We ran DFT-PBE on Sm4N2S3 [#12] and found that its mean atomic volume is 23 Å³/atom. In the lab, it shows a volume of 22.37 Å³/atom (diffraction). We ran DFT (r2SCAN) on Cs2W3O9(TeO3) [#173] and found that its calculated density is 6.45 g cm⁻³, its decomposition energy (negative if stable) is -10 meV atom⁻¹ and its energy of cohesion is 5.61 eV per atom. We ran DFT (r2SCAN) on LuOs3B2 [P6/mmm] and found that its magnetization M is 0.0 μB/atom. When polar orthorhombic ZrO2 ((001) in-plane biaxial strain of +1%) is calculated with DFT (r2SCAN), the theoretical bandgap energy is 4.4 eV. When ZrO2 (phase not stated) is measured, the band gap is 5.8 eV (gate oxide). We ran DFT-PBE on LiHSe [#169] and found that its calculated density is 2.07 g cm⁻³, its decomposition energy (negative if stable) is 12 meV atom⁻¹ and its energy of cohesion is 2.80 eV per atom. We ran PET-OMat-S (machine-learned potential) on AuAg2Ga [P-6m2] and found that its lowest ω_opt(Γ) (< 0 if imaginary) is 45.87 cm⁻¹. We ran DFT (r2SCAN) on TaO2(ClO2) [#4] and found that its high-frequency dielectric constant is 4.26. We ran DFT (r2SCAN) on Zr3Cu4Si6 [#139] and found that its calculated density is 5.95 g cm⁻³, its decomposition energy (negative if stable) is -13 meV atom⁻¹, its energy of cohesion is 5.20 eV per atom and its N(EF) is 0.21 per eV per atom.